With PBE0, we obtain for CdI2-type palladium ditelluride a computed E_gap of 0.00 eV. As measured, PdTe2 (P-3m1) has a band gap of 0 eV (a metal, no gap).
With TASK, we obtain for Ga2AlBP4 (P3m1) (+3% biaxial strain in the (10-10) plane, other dimensions held) a computed E_gap of 1.04 eV.
With HSE, we obtain for Na5TlF6 (C2/m) a computed E_gap of 5.43 eV.
With r²SCAN, we obtain for SrCdFe2O6 (R32) a computed E_gap of 0.00 eV.